* zincblende magnesium sulfide: r2SCAN (remark: without LO-TO splitting) highest Γ-point phonon frequency 339 1/cm; vs observed: MgS (Fm-3m): highest zone-centre phonon = 240 cm⁻¹ (infrared spectroscopy)